r²SCAN predicts that NiRhGe$_2$ [Pmn2$_1$] has a nearest neighbours (Rh–Ge) of 2.39 Å and a nearest neighbours (Ni–Ge) of 2.41 Å. r²SCAN gives HfNbAl4 [F-43m] a permittivity at 633 nm (ε1) of 6.9 and a permittivity at 633 nm (ε2) of 28. r2SCAN+rVV10 gives PbZrO$_3$(001) [Pbam] deposited on CaHI(001) [P4/nmm] a work of separation of 0.37 J/m², a shortest distance across of 3.34 Å and an interface dipole of 0.71 eV. r2SCAN + SOC predicts that mobile holes (h⁺) in BaSr$_3$Bi$_4$O$_{12}$ [P1] (remark: The undoped crystal's own electrons and holes change the coefficient by 10 μV/K or more up to 10¹⁸ per cm³ at 600 K and up to 10¹⁹ at 900 K, and the second set's often at heavier doping and lower temperature too. Those values, of which some even have their sign reversed, hang on the gap, and on giving electrons and holes the same relaxation time. r2SCAN usually makes a gap too narrow. HSE06 gives these bands a gap of 0.96 eV) has a Seebeck coefficient at 600 K (doping 1e+18 per cm³) of 348 μV/K, a Seebeck coefficient at 600 K (doping 1e+19 per cm³) of 503 μV/K, a Seebeck coefficient at 600 K (doping 1e+20 per cm³) of 313 μV/K and a Seebeck coefficient at 600 K (doping 1e+21 per cm³) of 127 μV/K. r2SCAN+rVV10, from the optical spectrum gives BaSnSb$_2$ [I4/mcm] a plasma energy of the free electrons of 1.55 eV. HISS gives T′-La2CuO4 [I4/mmm] (-2.25% biaxial strain in the (100) plane) a lowest optical phonon at the zone centre (negative if imaginary) of 134.4 cm⁻¹. r2SCAN+rVV10 gives N$_2$S$_3$O [Cc] an energy above hull of 386 meV/atom, a cohesive energy of 3.51 eV/atom and a density of 2.14 g/cm³. rev-vdW-DF2 predicts that PtTa$_2$S$_2$Se$_4$ [P3m1] has a density of states within about 0.2 eV of the Fermi level of 0.767 states/eV per atom. r2SCAN with HSE06 band edges gives the Si$_{i}$ defect in olivine-type Mg$_2$SiS$_4$ [Pnma] (under the most favorable growth conditions for the defect) a formation energy with Fermi level at valence band top (charge -2) of 10.31 eV and a formation energy with Fermi level at valence band top (charge -3) of 15.07 eV. r²SCAN predicts that Zr$_2$NbRu [P4/mmm] has a quadrupole coupling size (Nb) of 23.9 MHz, a highest NQR line (Nb) of 3.98 MHz, a field gradient Vzz (Ru) of -2.01 ×10²¹ V/m², a field gradient's asymmetry (Ru) of 0.00, a quadrupole coupling size (Ru) of 22.3 MHz and a highest NQR line (Ru) of 6.70 MHz. r²SCAN predicts that HfAuZn [P6$_3$/mmc] has a field gradient's asymmetry (Hf) of 0.00, a field gradient Vzz (Zn) of 7.73 ×10²¹ V/m² and a field gradient's asymmetry (Zn) of 0.00. r2SCAN+rVV10 gives Ca$_2$ZnBi$_2$ [P2$_1$/c] an electrons per atom (filled shells, Zn 3d) of 10, a band centre from the valence band top (filled shells, Zn 3d) of -7.94 eV, an electrons per atom (filled shells, Bi 6s) of 1.8, a band centre from the valence band top (filled shells, Bi 6s) of -11.07 eV, an electrons per atom (filled shells, Bi 6p) of 4.7 and a band centre from the valence band top (filled shells, Bi 6p) of -2.30 eV. r2SCAN shifted to the HSE06 gap gives Ca$_4$Ta$_2$O$_9$ [Pbcn] a refractive index at 589 nm (along a) of 1.94, a refractive index at 589 nm (along b) of 1.94 and a refractive index at 589 nm (along c) of 1.87. EAM (force field) predicts that MgPt$_5$ [Cmmm] (ε_[100] = +1.5%, uniaxial) has a lowest optical phonon at the zone centre (negative if imaginary) of 80.32 cm⁻¹. r²SCAN gives La$_4$CAs [C2/c] an electrons per atom (filled shells, La 5d) of 2.1, an electrons per atom (filled shells, La 4f) of 0.2, a band centre from the Fermi level (filled shells, La 4f) of -1.55 eV, an electrons per atom (filled shells, C 2p) of 3.0, a band centre from the Fermi level (filled shells, C 2p) of -1.92 eV and an electrons per atom (filled shells, As 4s) of 1.5. HSE gives Ni2AlO4 [Imma] a computed band gap of 0.44 eV. r²SCAN predicts that alpha-Li$_2$O (ε_[001] = -0.5%, uniaxial) has a volume of 7.9 Å³/atom. Experimentally, unstrained Li2O (Fm-3m) has a volume of 8.26 Å³/atom (diffraction). HSE predicts that CsUF$_6$ [R$\bar{3}$] has a computed least direct gap of 4.33 eV. r²SCAN gives MgPdTeO6 [P-31c] an energy above hull of 0.0 meV/atom, a cohesive energy of 4.14 eV/atom, a density of 5.83 g/cm³ and a formation energy with spin-orbit coupling of -1.339 eV/atom. r²SCAN predicts that HfTi$_3$Ru$_4$ [Pmmm] has an elastic constant (C11) of 433 GPa, an elastic constant (C12) of 116 GPa, an elastic constant (C13) of 117 GPa, an elastic constant (C22) of 367 GPa, an elastic constant (C23) of 183 GPa and an elastic constant (C33) of 366 GPa. r2SCAN+rVV10 gives TaS$_2$ [Fmm2] a layer net moment of 0.70 μB per formula unit, a layer thickness between outermost nuclei of 3.11 Å, a layer spacing in the crystal of 6.23 Å and a shortest contact between layers of 3.54 Å. PET-MAD-S 1.6 (machine-learned potential) predicts that the Sb$_{Mo}$ defect in MoP$_2$ [Cmc2$_1$] (substituted fraction x = 1/12) has a substitution energy of 4.32 eV. r2SCAN+U gives Na6NiF8 [Fm-3m] an energy above hull of 0.0 meV/atom and a density of 3.03 g/cm³. GGA-PBEsol predicts that KTiF$_5$ [Immm] has an elastic Debye temperature of 285.5 K.